Q: What does DFT-r2SCAN give for β-niobium hemicarbide (P3̄1m)?
A: The Re ε_r at 633 nm wavelength is 6.6 and the imaginary relative permittivity (2nk) at 633 nm is 25.

Task: estimate the HSE12+SOC result for Bi4O7 (P-1) (+2% biaxial strain in the (001) plane).
Answer: calculated energy gap 2.47 eV
In the lab, unstrained Bi4O7 (P-1) shows a band gap of 1.82 eV (powder, UV-vis diffuse reflectance).